Simulation summary

[hybrid DFT (HSE06)] AgMg2AlTe4 (silver magnesium aluminum telluride) (I-42m), under 1.5 GPa: computed minimum vertical band gap = 2.780 eV
[DFT (PBEsol)] MgZnSe2 (magnesium zinc selenide) (P-6m2), +2% [0001] uniaxial strain: strain-induced change in total energy = 1.549 meV atom⁻¹, uniaxial stress (tension positive) = 1.096 GPa
[PBEsol+U] CaCrF6 (calcium chromium fluoride) (R-3) (remark: without LO-TO splitting): highest phonon wavenumber at q = 0 (without LO–TO splitting) = 626 cm^-1
[r²SCAN+rVV10] intermetallic Li2CuSn (F-43m): magnetic moment per atom = 0.00 μB per atom
[r²SCAN with spin–orbit coupling] Zr3Al4C6 (zirconium aluminum carbide) (R-3m) (remark: The undoped crystal's own electrons and holes change the coefficient by 10 μV/K or more up to 10²¹ per cm³ at 300 K, up to 10²¹ at 600 K and up to 10²¹ at 900 K, and the second set's often at heavier doping and lower temperature too. Those values hang on the overlap, and on giving electrons and holes the same relaxation time. r2SCAN can close a real gap. HSE06 gives these bands no gap): undoped electrical conductivity over relaxation time at 300 K = 130 ×10¹⁸ per Ω m s, undoped electrical conductivity over relaxation time at 600 K = 140 ×10¹⁸ per Ω m s, undoped electrical conductivity over relaxation time at 900 K = 140 ×10¹⁸ per Ω m s
[hybrid DFT (HSE06)] Ba2NdSbO6 (Fm-3m) (remark: 4f levels left out): computed direct gap E_g^dir = 5.71 eV, bandgap calculated with spin–orbit coupling (SOC) = 5.71 eV, computed SOC-corrected minimum direct gap = 5.71 eV
[DFT (LDA)] PdNiGe (palladium nickel germanide) (P4/nmm): D(E) averaged from about 0.2 eV below to about 0.2 eV above E_F = 0.162 states/eV per atom
[r²SCAN+rVV10 shifted to the HSE06 gap] Cs2Pb2Br5F (Amm2): refractive index for 589 nm light polarised parallel to the a-axis = 2.28, b-axis refractive index at 589 nm = 1.96, refractive index n_c at 589 nm = 2.22
[DFT (r2SCAN)] RbZnPO4(001) surface (P21): specific surface energy = 0.60 J/m^2
[DFT (r2SCAN)] Cs2ZnCl4 (cesium zinc chloride) (I4/mmm): m_e* = 0.55 m0
[r²SCAN+rVV10] KSbH2Br8 (P-1): occupied H 1s band center relative to the valence band maximum = -4.82 eV, number of electrons in occupied 4p states per Br atom = 5.3, occupied Br 4p band center relative to the valence band maximum = -1.42 eV
[DFT (r2SCAN)] intermetallic Ti2Ru3Ga (P-3m1): ρλ along the worst axis = 23.9 ×10⁻¹⁶ Ω m²
[r²SCANh] corundum-type Ga2O3: V/N = 9.5 Å³/atom [measured: Ga2O3 (C2/m): volume 10.44 Å³/atom (273 K, diffraction)]
[r²SCAN with HSE06's shift] amorphous 69SiO2–14.9Na2O–16.1TiO2 (mol%) (remark: a learned potential made the glass): computed E_Tauc = 4.391 eV, optical constant n at 633 nm = 1.587
[DFT (r2SCAN)] intermetallic Th2ZnGa3 (Fmmm): ΔH_f = -0.66 eV per atom
[r²SCAN shifted to the HSE06 gap] K2Cu3Zn(PO4)3F (P21/m): refractive index n (λ → ∞) = 1.68, electronic contribution to the dielectric constant = 2.82, real refractive index (589 nm) = 1.71, birefringence Δn at long wavelengths = 0.097, Δn(589 nm) = 0.118, ν_d = 31
[r²SCAN+rVV10] C13H14CdCl2N2 (P2/c): Cl-site V_zz = 6.59 ×10²¹ V/m², asymmetry parameter η of the Cl EFG tensor = 0.73, magnitude of the Cl quadrupole coupling constant = 13.0 MHz, Cl NQR frequency ν_NQR (highest line) = 7.06 MHz
[the study of a defect (r²SCAN, against HSE06's band edges)] Ca2ZrO4 (calcium zirconium oxide) (Pbam), Co_i defect: defect formation energy at mid-gap under the most favorable growth conditions = 3.18 eV, energy to form the interstitial from its elemental reservoir at a mid-gap Fermi level = 3.18 eV
[DFT (r2SCAN)] intermetallic RhCu6Au (P4/mmm): plasma energy ħω_p = 5.29 eV, r.m.s. Fermi speed = 5.72 ×10⁵ m/s, λ × ρ_0 = 10.9 ×10⁻¹⁶ Ω m², plasma frequency along the direction where it is lowest = 5.20 eV, maximum plasma frequency = 5.46 eV, electrical resistivity times electron mean free path (ρ·λ) for transport along the best axis = 10.0 ×10⁻¹⁶ Ω m²
[r²SCAN+rVV10] RbCaZnCl5 (rubidium calcium zinc chloride) (C2/c): hole effective mass along a direction 2° from [101] = 2.8 m0, hole effective mass along a direction 2° from [10−1] = 7.5 m0, hole effective mass along the b axis = 8.0 m0
[r²SCAN+rVV10 shifted to the HSE06 gap] AlPSe2S2 (P1): refractive index n (λ → ∞) = 2.39, electronic contribution to the dielectric constant = 5.69, real refractive index (589 nm) = 2.51, birefringence Δn at long wavelengths = 0.086, Δn(589 nm) = 0.096, ν_d = 15
[DFT (r2SCAN)] intermetallic Sc2FeRh9 (P4/mmm): shear modulus = 101 GPa, elastic modulus (E) = 261 GPa, Poisson's ratio (μ) = 0.30, D_calc = 10.3 g/cm3, modulus of hydrostatic compression = 216 GPa, A^U = 0.79
[vdW-DF2] intermetallic Ta4Al (Fmmm) (remark: doubtful: it includes the strain energy of another functional's geometry): ΔH_f = -0.03 eV per atom [measured: Ta4Al (phase not stated): formation enthalpy -0.0902 eV/atom (298 K, Knudsen effusion mass spectrometry)]
[DFT (r2SCAN)] intermetallic BaPt2Zn3 (Cmcm): ε′(633 nm) = -5.7, dielectric loss factor ε″ at 633 nm wavelength = 18